First-principles data

* YPt4B (P6/mmm): r2SCAN volume 16.1 Å³ per atom
* RbC₄O₃SF₉ (P2₁/c): r2SCAN+rVV10 volume 12.9 Å³ per atom [measured: volume 13.57 Å³/atom (173 K, diffraction)]
* NbTaS₄ (Pm): r2SCAN+rVV10 volume 19.7 Å³ per atom
* ZnBaF₅ (Immm): r2SCAN volume 17.9 Å³ per atom
* CoRuCu10 (Pm): r2SCAN (remark: doubtful) volume 11.7 Å³ per atom
* ScNiIr5SnB (Imm2): r2SCAN volume 14.1 Å³ per atom
* In₂ScGaN₄ (C2/m): r2SCAN volume 11.5 Å³ per atom
* CaCu2F6 (I4/mmm): r2SCAN volume 12.2 Å³ per atom
* BiSnAu₂Ba (I4̄m2): r2SCAN+rVV10 volume 27.3 Å³ per atom
* Al₂Y₁₁Ge₈ (I4/mmm): r2SCAN volume 23.6 Å³ per atom
* AgPt₄Y (F4̄3m): PBEsol volume 17.4 Å³ per atom
* ZnHfO3 (R-3), at 6 GPa: PBEsol volume 11.0 Å³ per atom
* hexagonal Sb₂Te (P3̄m1), biaxially strained by +3% in the (0001) plane: r2SCAN+D3(BJ) volume 32.4 Å³ per atom
* TiVB2 (P21/c): PET-OMat-S (machine-learned potential) volume 9.9 Å³ per atom
* Pd2AgZn3 (P4/mmm): r2SCAN volume 14.5 Å³ per atom
* Sn₃Al₂Mn₂Si₂ (Immm): r2SCAN volume 17.1 Å³ per atom